DFT results

Compound	Symmetry	Case	Theory	Remark	Result	measured
glassy InTe (atomic ratio In:Te = 14:86)	-	-	r2SCAN+rVV10	a learned potential made the glass	density ρ 5.80 g cm⁻³	-
tetragonal MgSO₄ (100)	I-4	13.1 Å film	r2SCAN+D3(BJ)	-	conduction band minimum below the vacuum level 2.98 eV	-
monoclinic Rb₂AgS₃C₃N₃ (110)	P2₁/c	terminated by a half layer of Ag over Ag	r2SCAN	-	mean in-plane tensile surface stress 0.1 N/m	-
hexagonal HfFe₂Sb	P6₃/mmc	-	r2SCAN	-	unscreened plasma frequency 2.57 eV; RMS Fermi velocity 2.76 ×10⁵ m/s; ρλ 22.0 ×10⁻¹⁶ Ω m²; ω_p,min 1.55 eV; ħω_p (max) 2.96 eV; resistivity–mean free path product along the best axis 17.1 ×10⁻¹⁶ Ω m²	-
Rb2LiYCl6	P21/c	-	r2SCAN+rVV10	-	theoretical VBM–CBM gap 5.54 eV	-
FeCo5	Cmmm	-	r2SCAN	-	stiffness coefficient c11 243 GPa; stiffness coefficient c12 178 GPa; stiffness coefficient c13 192 GPa; stiffness coefficient c22 258 GPa; stiffness coefficient c23 176 GPa; stiffness coefficient c33 246 GPa	-
tetragonal MnCuSbO₆	P4₂nm	-	r2SCAN+U	-	mean Bader basin volume V_Bader of Cu 7.5 Å³; mean Bader basin volume V_Bader of Mn 6.7 Å³; mean Bader basin volume V_Bader of Sb 8.8 Å³; mean Bader basin volume V_Bader of O 11.4 Å³	-
fcc Cu(100) covered by tetragonal Cr₅B₃(001)	-	-	r2SCAN+rVV10	-	separation work 4.07 J/m2; shortest interatomic distance across the interface 1.91 Å; Φ(Cr₅B₃) − Φ(Cu) 0.909 eV	-
monoclinic NiHf₂Sb	P2₁/m	-	r2SCAN	metallic, and in good metals electrons carry most of the heat	K/G 2.03; longitudinal sound velocity 4.39 km s⁻¹; transverse elastic wave velocity v_t 2.40 km s⁻¹; average elastic wave velocity v_m 2.67 km s⁻¹; θ_Debye 297 K; lower limit of lattice thermal conductivity 0.71 W/(m·K)	-
hexagonal Pd₂Si₃	P6₃/mmc	-	r2SCAN	-	density ρ 6.266 g cm⁻³; mean nearest-neighbour distance 2.462 Å; a-axis lattice constant 3.858 Å; c 12.22 Å; mean distance between the palladium site and the 8 closest atoms 2.528 Å	-
orthorhombic SnS(100) covered by trigonal CaMg₂N₂(0001)	-	-	r2SCAN+rVV10	-	separation work 0.59 J/m2; shortest interatomic distance across the interface 2.18 Å; interfacial dipole energy -0.96 eV	-
tetragonal CdSnP₂(100)/zinc-blende BeTe(100) junction, coincidence cell 2	-	-	HSE06	not checked against measurements	VBM of CdSnP₂ relative to BeTe -0.59 eV; CBM of CdSnP₂ relative to BeTe -1.76 eV	-
monoclinic BaZn₂As₂O₈	P2₁/c	-	r2SCAN	-	ΔE(VB1–VB2) 0.00 eV	-
monoclinic Cu₃LiK₂F₁₂	C2	-	r2SCAN	-	distance to the convex hull 25 meV/atom; E_coh 3.59 eV atom⁻¹; density ρ 3.34 g cm⁻³	-
hexagonal Pd₃Zr₃Mg₂	P6₃/mcm	-	r2SCAN	-	a-axis resistivity at room temperature 160 micro-ohm cm; electrical resistivity along the c axis at room temperature 83 micro-ohm cm	-
orthorhombic CsScSe₂O₆	Pnma	-	HSEsol	-	theoretical VBM–CBM gap 5.85 eV	optical gap 5.2 eV (298 K, UV-vis diffuse reflectance)
monoclinic ZnAu₄Pd₃	C2/m	-	r2SCAN	-	unscreened plasma frequency 5.49 eV; RMS Fermi velocity 7.24 ×10⁵ m/s; ρλ 12.7 ×10⁻¹⁶ Ω m²; ω_p,min 4.65 eV; ħω_p (max) 5.92 eV; resistivity–mean free path product along the best axis 10.7 ×10⁻¹⁶ Ω m²	-
Ba2ReF8	C2/m	-	r2SCAN	-	mean combined spin moment of each Re atom and the polarization it induces 3 Bohr magnetons	-
tetragonal Zn₃Mg₄O₇	I4/mmm	-	PET-OMat-S (machine-learned potential)	without LO-TO splitting	highest phonon wavenumber at q = 0 (without LO–TO splitting) 617 cm⁻¹	-
hexagonal GaPdSc	P-6m2	Sc_Ga× defect, 36-atom cell, from the pure elements	PBEsol	doubtful	formation enthalpy 1.21 eV	-
monoclinic C₁₉H₁₂INO	P2₁	-	r2SCAN+rVV10	-	number of electrons in occupied 2p states per C atom 2.8; C 2p-band center vs. VBM (occupied states) -4.86 eV; number of electrons in occupied 1s states per H atom 0.7; H 1s-band center vs. VBM (occupied states) -5.88 eV; number of electrons in occupied 2p states per O atom 4.5; O 2p-band center vs. VBM (occupied states) -2.37 eV	-
Ti3CrB4	Pm	-	r2SCAN with spin–orbit coupling	-	magnetization due to electron spin 0.08 T	-
Ca2Ge	Pnma	interstitial Ca, in the growth that favours it most	r2SCAN with HSE06 band edges	further charges may be stable	defect formation energy at mid-gap 2.38 eV	-
alpha-Sr2VO4	I4/mmm	-1% biaxial strain in the (100) plane	PBEsol	-	electronic density of states near the Fermi level (within about 0.2 eV) 0.333 states/eV per atom; spin polarization near the Fermi level 83.01 %; maximum spin magnetic moment on a single atom 0.740 Bohr magnetons; energy difference ΔE with respect to the unstrained lattice 2.634 meV/atom; direction-averaged in-plane stress σ_ip (positive for tension) -3.003 GPa	-